Simulation summary

Measurements on unstrained ScCuSi (TiNiSi type, Pnma) find a density of 4.81 g/cm³ (X-ray density, X-ray diffraction). Within DFT (r2SCAN), hexagonal ScCuSi (space group P63/mmc, hexagonal) (-1.6% equibiaxial strain in (0001)) is found to have a lattice parameter a of 3.973 angstrom, a c lattice constant of 6.906 angstrom, a density of 4.806 g/cm^3, a ⟨dNN⟩ of 2.486 angstrom, a shortest Sc–neighbor distance in the first coordination shell of 2.871 angstrom and a distance from Sc to its farthest first-shell neighbor of 2.871 angstrom.
Within DFT (r2SCAN), rhombohedral Al7P4Sb3 (space group R3, rhombohedral) is found to have a lattice parameter a of 10.78 angstrom and a c lattice constant of 9.990 angstrom.
Within DFT (r2SCAN), tetragonal MgAg2SnSe4 (space group P-42m, tetragonal) (-1.5% [001] uniaxial strain) is found to have a lattice parameter a of 5.970 angstrom, a c lattice constant of 6.131 angstrom, a density of 5.127 g/cm^3, a ⟨dNN⟩ of 2.587 angstrom, a shortest Ag–neighbor distance in the first coordination shell of 2.640 angstrom and a distance from Ag to its farthest first-shell neighbor of 2.640 angstrom.
PbHg2Te3 (space group P-3m1) was studied in DFT (r2SCAN), where its lattice parameter a equals 4.414 angstrom, its c lattice constant equals 10.76 angstrom, its density equals 9.070 g/cm^3, its ⟨dNN⟩ equals 3.093 angstrom, its shortest Te–neighbor distance in the first coordination shell equals 3.056 angstrom and its distance from Te to its farthest first-shell neighbor equals 3.201 angstrom.
Within DFT (r2SCAN), rhombohedral SrCu (space group R-3m, rhombohedral) (-2% [0001] uniaxial strain) is found to have a lattice parameter a of 4.301 angstrom, a c lattice constant of 23.00 angstrom, a density of 4.088 g/cm^3, a ⟨dNN⟩ of 2.829 angstrom, a shortest Sr–neighbor distance in the first coordination shell of 3.175 angstrom and a distance from Sr to its farthest first-shell neighbor of 3.183 angstrom.
TaW3 (space group P4/mmm) was studied in DFT (r2SCAN), where its lattice parameter a equals 3.195 angstrom, its c lattice constant equals 6.405 angstrom, its density equals 18.61 g/cm^3 and its ⟨dNN⟩ equals 2.759 angstrom.
Within DFT (r2SCAN), rhombohedral In7P2As4Sb (space group R3m, rhombohedral) (4 GPa) is found to have a lattice parameter a of 4.235 angstrom, a c lattice constant of 72.83 angstrom, a density of 5.669 g/cm^3 and a ⟨dNN⟩ of 2.572 angstrom.
SbBSe (space group R-3m) was studied in r2SCAN+rVV10, where its lattice parameter a equals 3.478 angstrom, its c lattice constant equals 32.74 angstrom, its density equals 6.145 g/cm^3 and its ⟨dNN⟩ equals 2.472 angstrom.
When MoPt2Si3 (Pmc21) is measured, a = 3.484, b = 9.151, c = 5.482 Å (293 K, diffraction, on the paper's own axes). Within DFT (r2SCAN), orthorhombic MoPt2Si3 (space group Pmc21, orthorhombic) is found to have a lattice parameter a of 3.486 angstrom, a lattice constant b of 9.204 angstrom and a c lattice constant of 5.503 angstrom.
Within DFT (r2SCAN), the point defect Ni(Pd) in trigonal Mg5Pd (space group P31m, trigonal) (substituted fraction x = 1/12) is found to have a lattice parameter a of 5.284 angstrom, a c lattice constant of 4.812 angstrom, an average nearest-neighbor distance at the 12-coordinate dopant site of 2.967 angstrom and a relative change in volume per atom of -0.204 %.
As measured, V4O7 (P-1) has a = 5.504 Å (four-circle X-ray diffraction, on the paper's own axes). Magnéli phase V4O7 was studied in DFT (PBE), where its lattice parameter a equals 5.549 angstrom, its lattice constant b equals 6.811 angstrom, its c lattice constant equals 7.053 angstrom, its unit cell angle ∠(b, c) equals 64.28 deg, its lattice angle β equals 70.50 deg and its γ equals 75.04 deg.
Mg3IrZn8 (space group Cm) was studied in DFT (r2SCAN), where its lattice parameter a equals 8.696 angstrom, its lattice constant b equals 5.020 angstrom and its c lattice constant equals 8.709 angstrom.
hexagonal BaV6O11 (space group P63/mmc, hexagonal) was studied in r2SCANh, where its lattice parameter a equals 5.814 angstrom and its c lattice constant equals 13.283 angstrom.
monoclinic SiO2 (space group C2/c, monoclinic) was studied in hybrid DFT (HSE06), where its lattice parameter a equals 13.98 angstrom, its lattice constant b equals 5.003 angstrom and its c lattice constant equals 8.856 angstrom.
Experiment gives KAg2PS4 (I-42m) a = 6.647, c = 8.169 Å (diffraction). KAg2PS4 (space group I-42m) was studied in HSEsol, where its lattice parameter a equals 6.531 angstrom and its c lattice constant equals 8.279 angstrom.
Within DFT (r2SCAN), rhombohedral VMo7 (space group R-3m, rhombohedral) is found to have a lattice parameter a of 8.843 angstrom and a c lattice constant of 10.85 angstrom.
In the lab, Li2CdGeS4 (Pmn21) shows a = 7.737, b = 6.85, c = 6.369 Å (single crystal, 295 K, single-crystal X-ray diffraction, on the paper's own axes). wurtz-stannite Li2CdGeS4 was studied in vdW-DF3-opt2, where its lattice parameter a equals 7.767 angstrom, its lattice constant b equals 6.800 angstrom and its c lattice constant equals 6.395 angstrom.
CaPdAg4 (space group F-43m) (+1% biaxial strain in the (111) plane) was studied in DFT (r2SCAN), where its lattice parameter a equals 7.753 angstrom, its density equals 8.241 g/cm^3, its ⟨dNN⟩ equals 2.873 angstrom, its shortest Ca–neighbor distance in the first coordination shell equals 3.205 angstrom, its distance from Ca to its farthest first-shell neighbor equals 3.370 angstrom and its εzz (z normal to the (111) plane) equals -0.904 %.
When TiPt (Pmma) is measured, a = 4.55 Å (powder, X-ray diffraction, on the paper's own axes). Within r2SCANh, B19 TiPt is found to have a lattice parameter a of 4.591 angstrom, a lattice constant b of 2.762 angstrom and a c lattice constant of 4.851 angstrom.
In experiments on Cr3Ga (Pm-3n), a = 4.645 Å (Cr3Si type). A15 Cr3Ga (space group Pm-3n) was studied in optB88-vdW, where its lattice parameter a equals 4.581 angstrom.
CsHgAlF6 (space group P312) was studied in hybrid DFT (HSE06), where its lattice parameter a equals 5.676 angstrom and its c lattice constant equals 6.272 angstrom.
Within DFT (r2SCAN), trigonal Cd2Zn4S3Te3 (space group P3m1, trigonal) is found to have a lattice parameter a of 4.171 angstrom and a c lattice constant of 20.64 angstrom.
The point defect Si(As) (site 1 of 2) in monoclinic Al5As3Sb2 (space group Cm, monoclinic) (substituted fraction x = 1/15) was studied in DFT (r2SCAN), where its lattice parameter a equals 7.171 angstrom, its lattice constant b equals 20.87 angstrom, its c lattice constant equals 4.131 angstrom, its average nearest-neighbor distance at the 4-coordinate dopant site equals 2.432 angstrom and its relative change in volume per atom equals -0.035 %.
When TeO3 (R-3c) is measured, a = 4.908, c = 13.061 Å (diffraction). TeO3 (space group R-3c) was studied in DFT (r2SCAN), where its lattice parameter a equals 4.945 angstrom and its c lattice constant equals 13.08 angstrom.